Calculated properties

Q: What does PET-OMAD-S (machine-learned potential) give for CsRbMg2As2 in P4mm?
A: The lowest zone-centre optic mode frequency (negative when imaginary) is 62.09 1/cm.

Task: estimate the Boltzmann equation in r2SCAN+rVV10 result for Gd4Te7 in P-4m2.
Answer: off-diagonal share of the lattice thermal conductivity at 300 K from r2SCAN Boltzmann transport 7.00 % and ⟨Γ/ω⟩ (phonon BTE, r2SCAN, 300 K) 1.10 %

Task: estimate the hybrid DFT (HSE06) result for HCl in Cmc21.
Answer: theoretical band gap 7.27 eV

Task: estimate the hybrid DFT (HSE06) result for a Sb dopant on a Ga site in hexagonal GaN (remark: further charges may be stable).
Answer: zero-phonon line for hole capture in charge state +1 2.69 eV, lattice reorganization energy λ (h⁺ capture, initial q = +1) 0.75 eV, mean phonon energy of the q → q + 1 hole-capture transition with q = +1 77 meV, lower bound on the electron–phonon coupling strength (Huang–Rhys S) for hole capture at defect charge +1 9.8, classical nonradiative hole-trapping barrier (defect charge +1 before capture) 1.24 eV and PL band maximum ħω_max for radiative capture of a VBM hole in charge state +1 1.93 eV

Q: What does hybrid DFT (HSE06) give for the (100) face of In2Ga2S5Se in C2 (4.6 Å thick film)?
A: The theoretical direct gap Eg,dir is 1.708 eV.

Q: What does hybrid DFT (HSE06) give for Pb6SiO8 in F-43m (on the lattice of Sn6SiO8)?
A: The strong-absorption edge at α = 10 × 10⁴ cm⁻¹ is 3.976 eV, the reflectivity R(λ = 589 nm) is 14.52 %, the real refractive index (589 nm) is 2.231, the extinction coefficient k at 589 nm is 0.000, the real refractive index (193 nm) is 1.769 and the extinction coefficient k at 193 nm is 1.476.

Task: estimate the DFT (r2SCAN) result for BaIn2As2O7 in R32.
Answer: conduction-band effective mass 1.40 m₀

Q: What does DFT (r2SCAN) give for Y2Pd9Ag in P4/mmm?
A: The real part of the dielectric constant at a wavelength of 633 nm is 4.9 and the imaginary part of the dielectric function at 633 nm is 16.

Task: estimate the PET-OMat-S+D3(BJ) (machine-learned potential) result for LiNa2VSe4 in I-42m (remark: without LO-TO splitting).
Answer: highest Γ-point phonon frequency 367 1/cm

Task: estimate the DFT (r2SCAN) result for Hf2(CN2)F6 in P4/mbm.
Answer: G 39 GPa and tensile modulus 103 GPa

Task: estimate the r2SCAN+rVV10 result for the (001) surface of C7H8CuIN2O in P-1 (ending in H over H (out of CH), half a plane of C, C (out of CH), 2 H, C and H).
Answer: H surface-atom displacement along the outward normal, referenced to the slab center -0.04 Å

Q: What does SevenNet-0 (machine-learned potential) give for CdIrF6 in R-3 (with the lattice vectors of HgIrF6)?
A: The elastic tensor component C44 is 20.20 GPa, the Poisson's ratio (Voigt–Reuss–Hill average) is 0.164, the longitudinal acoustic velocity (polycrystalline average) is 2.157 km s⁻¹, the isotropic aggregate VS is 1.367 km s⁻¹ and the θD^el is 180.6 K.

Q: What does r2SCAN+rVV10 give for a film of orthorhombic SrZrO3(001) on Sr2Nb2O7(010)?
A: The work of separation is 1.09 J m-2, the minimum distance across the interface d_min is 2.42 Å and the interface dipole barrier is -0.0451 eV.

Task: estimate the r2SCAN with HSE06 band edges result for interstitial H in SrO2 in C2/c (in equilibrium with the phases into which the crystal would decompose).
Answer: defect formation enthalpy with the Fermi energy at midgap 0.27 eV

Task: estimate the r2SCAN+rVV10 shifted to the HSE06 gap result for C16H6N4O4 in P21.
Answer: index of refraction at 22° to the a-axis for a wavelength of 589 nm 1.77, principal refractive index at 589 nm (axis inclined 20° to c) 2.93 and real part of the refractive index for E ∥ b at 589 nm 3.47

Task: estimate the DFT (r2SCAN) result for Ca2Ni3RuP4 in P-4m2.
Answer: cell volume per atom 14.6 Å³/atom

Q: What does r2SCAN+U give for Tl2Pb2NpO6 in C2/m?
A: The μ_Np is 1.03 μB.

Task: estimate the r2SCAN+rVV10 result for K2HfBr4Cl2 in C2/m.
Answer: conduction-band effective mass 1.80 m₀

Task: estimate the r2SCAN+D3(BJ) result for BaAgPO4 in I-4.
Answer: formation energy from the elements -2.30 eV atom⁻¹

Task: estimate the DFT (r2SCAN) result for CoSbSe in Pmn21.
Answer: imaginary part of the interband dielectric function at 0.5 eV 0.08, imaginary part of the interband dielectric function at 0.75 eV 1.2, imaginary part of the interband dielectric function at 1 eV 3.3, imaginary part of the interband dielectric function at 1.25 eV 7.8, imaginary part of the interband dielectric function at 1.5 eV 17 and imaginary part of the interband dielectric function at 2 eV 23

Q: What does DFT (r2SCAN) give for LaSeS in P21/c?
A: The Vzz at the La nucleus is -5.83 ×10²¹ V/m², the (Vxx − Vyy)/Vzz at the La site is 0.64, the unsigned quadrupole coupling constant (QCC) of La is 29.1 MHz, the highest La NQR frequency is 5.96 MHz, the Vzz at the Se nucleus is 44.0 ×10²¹ V/m² and the (Vxx − Vyy)/Vzz at the Se site is 0.07.

Q: What does DFT (r2SCAN) give for Ce2Ni12As7 in P-6?
A: The n(As 4s) per atom summed over filled states is 1.6, the As 4s-band center vs. EF (occupied states) is -12.40 eV, the n(As 4p) per atom summed over filled states is 3.8 and the As 4p-band center vs. EF (occupied states) is -4.84 eV.

Q: What does DFT-PBEsol give for ordered Sc0.75Ga0.25N in Cmmm?
A: The cell volume per atom is 10.8 Å³/atom.

Task: estimate the DFT (r2SCAN) result for BaPt4Ge4 in I4/m.
Answer: average interband contribution to Im(ε) in the 800–2500 nm range 21

Task: estimate the DFT (r2SCAN) result for ScMgAu2Zn2 in P-3m1.
Answer: G 37.1 GPa, tensile modulus 98.5 GPa, transverse contraction ratio 0.33, density 9.39 g/cm3, bulk modulus under hydrostatic loading 89.9 GPa and elastic anisotropy (universal index) 0.48

Q: What does r2SCAN + SOC give for electrons in Ba2Cu2O3 in C2/m?
A: The Seebeck coefficient at 300 K and a carrier concentration of 1e+18 cm⁻³ is -505 μV K⁻¹, the Seebeck coefficient at 300 K and a carrier concentration of 1e+19 cm⁻³ is -310 μV K⁻¹, the Seebeck coefficient at 300 K and a carrier concentration of 1e+20 cm⁻³ is -137 μV K⁻¹ and the Seebeck coefficient at 300 K and a carrier concentration of 1e+21 cm⁻³ is -79 μV K⁻¹.

Q: What does DFT (r2SCAN) give for ThFe5 in P6/mmm?
A: The worst-axis resistivity scaling figure of merit ρ0 × λ is 14.2 ×10⁻¹⁶ Ω m² and the spin polarization of the current is 10 %.

Task: estimate the r2SCAN+rVV10 result for Si0.89B0.11 glass (density 2.267 g/cm³) (remark: a learned potential made the glass).
Answer: pressure (p) -1.7 GPa

Q: What does r2SCAN + SOC give for CoNi5Pt6 in Immm?
A: The spin magnetization μ₀M is 0.66 T.

Task: estimate the DFT-PBEsol result for TiAuZn2 in P4/mmm.
Answer: formation energy from the elements -0.25 eV atom⁻¹

Q: What does an estimate of Ce³⁺'s light (PBEsol ΔSCF and a learned potential's force constants) give for Na2LiY2B3N6 in Pn-3m?
A: The Ce(III) luminescence Stokes shift (est.) is 0.26 eV and the estimated bandwidth of each component of the Ce³⁺ emission doublet at 300 K is 227 meV.

Q: What does HSE06 + SOC give for CB electrons in CuAu-ordered Ga0.5Al0.5As?
A: The maximum PF/τ at 300 K with a Seebeck coefficient of at least 100 μV/K in magnitude is 5.2 ×10¹⁰ W/(m K² s) and the maximum PF/τ at 600 K with a Seebeck coefficient of at least 100 μV/K in magnitude is 40 ×10¹⁰ W/(m K² s).